orthorhombic Nb-Cr-Ni compound Nb$_{6}$Cr$_{5}$Ni (Immm, no. 71) by r2SCAN+SOC -> computed band gap 0.00 eV
rhombohedral Cs$_{2}$MgC$_{2}$O$_{6}$ (R-3m, no. 166) by PBEsol0 (remark: doubtful: it relaxed to a cell whose proportions differ from the given one's by over 8%) -> computed band gap 6.34 eV
orthorhombic La$_{3}$OsO$_{7}$ (lanthanum osmium oxide) (Cmcm, no. 63) by r²SCAN -> computed band gap 1.21 eV
Na2ZnGe2Se6 (I4/mcm) by HSE06 -> computed band gap 2.23 eV; vs expt.: Na2ZnGe2Se6 (tetragonal): band gap 2.36 eV
trigonal Na$_{8}$Tl$_{7}$Ni$_{8}$InF$_{48}$ (P312, no. 149) by HSE06 -> computed band gap 4.03 eV
tetragonal SrCuSeF (P4/nmm, no. 129), +1.5% biaxial strain in the (001) plane by HSE06 -> computed band gap 2.45 eV; vs expt.: SrCuSeF (P4/nmm): band gap 2.8 eV (film, UV-vis-NIR optical transmission)
monoclinic Cs$_{3}$Pb$_{2}$CuF$_{9}$ (cesium lead copper fluoride) (C2/m, no. 12) by r2SCAN+U -> computed band gap 2.50 eV
tetragonal BaMg$_{4}$GeSi$_{2}$ (P4/mmm, no. 123) by PBEsol -> computed band gap 0.00 eV